With the Hubbard-I limit (on PBEsol, with multiplets scaled to measurement), we obtain for antiperovskite Sm3TlC an energy of the unoccupied 4f level above the Fermi level of 1.39 eV and a valency of the lanthanide ion within Hubbard-I of 3.